Calculated properties

* Na2Sc2Hf5N8 (P-3m1): DFT (r2SCAN) V/N 12.9 Å³ per atom
* CsNaPtBr6 (P312): r2SCAN+rVV10 V/N 37.3 Å³ per atom
* CaB2GeO6 (R-3): DFT (PBEsol) V/N 10.0 Å³ per atom
* CrV2S4 (P-1): DFT (PBEsol) V/N 14.3 Å³ per atom
* orthorhombic SrZrO3 (Pnma): rev-vdW-DF2 V/N 13.9 Å³ per atom [expt.: volume = 13.79 Å³/atom (diffraction)]
* Cs4H2BrCl (P2/m): r2SCAN+rVV10 V/N 37.6 Å³ per atom
* In3GaAl6As6Sb4 (C2), -1% uniaxial strain along [100]: hybrid DFT (HSE06) V/N 26.9 Å³ per atom
* Mg3Si2Te6 (P-31c): r2SCAN+rVV10 V/N 28.8 Å³ per atom
* Rb3Mg2SnBr9 (P-3m1): r2SCAN+rVV10 V/N 32.4 Å³ per atom
* Ti4MoIr5 (P4/mmm): DFT (r2SCAN) V/N 14.8 Å³ per atom
* Sr3VPO8 (R3m), at 5 GPa: PBE0 V/N 12.8 Å³ per atom
* V6GeSi (Pm-3): DFT (r2SCAN) V/N 13.0 Å³ per atom